Simulation summary

| compound | space group | system | functional | remark | cell volume per atom [Å³ per atom] | measured |
|---|---|---|---|---|---|---|
| YHf3Al8 | R3m | - | r²SCAN | - | 17.8 | - |
| CrB-type ScSi | Cmcm | - | vdW-DF2 | - | 18.9 | - |
| cubic ZnSrBaSeO6 | F-43m | - | MACE-MPA-0 (machine-learned potential) | - | 12.8 | - |
| tetragonal In3AgP2Se2 | P-4m2 | - | LDA | - | 25.7 | - |
| rhombohedral La2NF | R-3m | - | r²SCAN | - | 18.3 | - |
| Ni2CuAl | P4/mmm | - | GGA-PBEsol | - | 11.1 | - |
| tetragonal Pt6FeW | P4/mmm | - | r²SCAN | - | 15.0 | - |
| tetragonal TlLi2AsS4 | I-42m | - | r²SCAN | - | 22.7 | - |
| orthorhombic Cu2AgRh | Pmm2 | - | r²SCAN | - | 13.6 | - |
| monoclinic Pt3S3TeSe2 | Cm | under biaxial strain of +0.8% in the (001) plane | PET-OMat-S (machine-learned potential) | doubtful: it relaxed to a cell whose proportions differ from the given one's by over 8% | 22.9 | - |
| tetragonal Al2Ni9Sc | P4/mmm | - | r²SCAN | - | 11.4 | - |
| cubic BiSr3Br3 | Pm-3m | - | GGA-PBEsol | - | 37.5 | - |
| Y2Hf4C3N3 | P2/m | 1 + 1 superlattice | PET-OMat-S (machine-learned potential) | - | 13.1 | - |
| monoclinic Ga4Hg11As4Br16 | C2/m | - | r2SCAN+rVV10 | - | 31.9 | volume = 31.84 Å³/atom (diffraction) |
| HfZrSiGeO8 | I-4m2 | - | MACE-MPA-0 (machine-learned potential) | - | 11.6 | - |
| monoclinic ZnCuS2O8 | C2/m | - | GGA-PBEsol | - | 11.1 | - |
| B2 LuIr | Pm-3m | - | r2SCANh | - | 18.6 | volume = 18.50 Å³/atom (diffraction) |
| cubic Ru2LiSi | Fm-3m | - | HISS | - | 11.7 | - |
| monoclinic AlNiF6 | C2/m | - | r2SCAN+rVV10 | - | 10.7 | - |
| orthorhombic Al4NP2As | Pmm2 | - | PET-OMAD-S (machine-learned potential) | - | 17.9 | - |
| trigonal IrTaBaO6 | P312 | - | GGA-PBEsol | - | 15.4 | - |
| monoclinic Zn2Zr6Mg | C2/m | - | r²SCAN | - | 20.9 | - |
| orthorhombic Pd3Fe2Mn2 | Imm2 | - | r²SCAN | doubtful: it relaxed to a cell whose proportions differ from the given one's by over 8% | 14.2 | - |
| CdGaAlSTe3 | P1 | - | GGA-PBEsol | - | 29.3 | - |